First-principles data

MoNi2Ga (P4/mmm), on the lattice of MoNi2Al by HSE -> calculated band gap 0.00 eV
tetragonal MoSi2 (101) deposited on tetragonal SrAu2O4 (112) by r2SCAN+rVV10 (remark: this method failed a lab check: work of separation) -> work of separation 3.59 J/m2
HgAs2 (C2/m) by r2SCAN+rVV10 -> ρ × λ (worst axis) 107 ×10⁻¹⁶ Ω m²
hcp Ho (P63/mmc) by revPBE (remark: 4f moments left out) -> net spin moment 0.00 μB per atom; vs experiment: saturation moment per atom 10.3 μB
ZnLa2Si (Imm2) by r²SCAN -> σ_abs/V for a small spherical nanoparticle in water at λ = 400–700 nm 15 μm²/μm³, σ_abs/V for a small spherical nanoparticle in water at λ = 700–1350 nm 4.1 μm²/μm³
ordered Sr0.5Ca1.5Ni (C2/m) by r2SCAN+rVV10 -> layer thickness between outermost atomic planes 4.69 angstrom, repeat distance per layer in the bulk 7.33 angstrom, shortest interlayer contact 3.99 angstrom
PtTe5 (P-3m1) by r²SCAN -> incompressibility 22 GPa
Sr2Mn2O5 (Pbam) by r2SCAN+U -> closest Mn–O contact distance 1.88 angstrom, closest Sr–O contact distance 2.58 angstrom
PtLiSe (F-43m) by r2SCAN, intrinsic part, bands filled at 300 K -> r2SCAN SHC 85 ħ/e S/cm, σ_SH (r2SCAN, spin ∥ spin current) 0 ħ/e S/cm
Ni4YGe (Cmmm) by r²SCAN -> real part of the dielectric function at 633 nm -8.4, Im(ε) at 633 nm 17
CaGeO3 perovskite (Pnma) by r2SCAN+D4 -> lattice parameter a 5.275 angstrom, unit-cell parameter b 7.432 angstrom, lattice constant c 5.249 angstrom; vs experiment: a = 5.269, b = 7.445, c = 5.261 Å (diffraction, on the paper's own axes)
UBa4N4 (C2/m) by r2SCAN+rVV10 -> cell volume per atom 26.1 Å³ per atom
NiNbTe2 (P21/c) by r2SCAN+rVV10 -> avg. Bader vol. (Ni) 12.6 Å^3, avg. Bader vol. (Nb) 14.7 Å^3, avg. Bader vol. (Te) 31.9 Å^3
ZnNa2KF5 (Immm) by HSE -> calculated lowest direct bandgap 7.15 eV, calculated band gap including spin-orbit coupling 6.85 eV
Ti3GeN2 (P63/mmc) by r²SCAN -> electric field gradient V_zz at Ge -20.3 ×10²¹ V/m², EFG asymmetry parameter η at the Ge site 0.00, Ge quadrupolar coupling magnitude 96.0 MHz, highest Ge NQR frequency 16.0 MHz, electric field gradient V_zz at N -0.11 ×10²¹ V/m², EFG asymmetry parameter η at the N site 0.00
Ni8N (111) surface (Fm-3m), 12.3 Å thick film by r²SCAN -> average distance from each atom to its closest neighbor 1.991 angstrom, z_max − z_min of the slab's atomic positions 10.29 angstrom, shortest interatomic distance 1.832 angstrom